{"compound": "Li10 O10 Pb1 Si2", "space_group": "#12", "method": "r²SCAN", "phonon contribution to the entropy (T = 50 K) [J/(mol K)]": 21, "phonon contribution to the entropy (T = 100 K) [J/(mol K)]": 76, "phonon contribution to the entropy (T = 200 K) [J/(mol K)]": 218, "phonon contribution to the entropy (T = 298 K) [J/(mol K)]": 359, "phonon contribution to the entropy (T = 600 K) [J/(mol K)]": 683, "phonon contribution to the entropy (T = 1000 K) [J/(mol K)]": 957}
{"compound": "barium diiodide (BaI2)", "space_group": "#189", "method": "r2SCAN+rVV10", "phonon contribution to the entropy (T = 50 K) [J/(mol K)]": 41.4, "phonon contribution to the entropy (T = 100 K) [J/(mol K)]": 84.3, "phonon contribution to the entropy (T = 200 K) [J/(mol K)]": 133.5, "phonon contribution to the entropy (T = 298 K) [J/(mol K)]": 162.9, "phonon contribution to the entropy (T = 600 K) [J/(mol K)]": 215.1, "phonon contribution to the entropy (T = 1000 K) [J/(mol K)]": 253.2, "lab value": "BaI2 (Pnma): standard entropy = 165.1 J/(mol K) (298 K)"}
{"compound": "Al1 B2 Fe2", "space_group": "#65", "method": "r²SCAN", "phonon contribution to the entropy (T = 50 K) [J/(mol K)]": 1.0, "phonon contribution to the entropy (T = 100 K) [J/(mol K)]": 10.5, "phonon contribution to the entropy (T = 200 K) [J/(mol K)]": 43.0, "phonon contribution to the entropy (T = 298 K) [J/(mol K)]": 74.5, "phonon contribution to the entropy (T = 600 K) [J/(mol K)]": 146.5, "phonon contribution to the entropy (T = 1000 K) [J/(mol K)]": 206.5, "lab value": "standard entropy = 92.9 J/(mol K) (polycrystal, 298 K, from heat capacity measured from 4.2 K)"}
{"compound": "double perovskite Sr2CoNbO6", "space_group": "#225", "method": "r2SCAN+U", "phonon contribution to the entropy (T = 50 K) [J/(mol K)]": 11, "phonon contribution to the entropy (T = 100 K) [J/(mol K)]": 49, "phonon contribution to the entropy (T = 200 K) [J/(mol K)]": 132, "phonon contribution to the entropy (T = 298 K) [J/(mol K)]": 202, "phonon contribution to the entropy (T = 600 K) [J/(mol K)]": 352, "phonon contribution to the entropy (T = 1000 K) [J/(mol K)]": 474}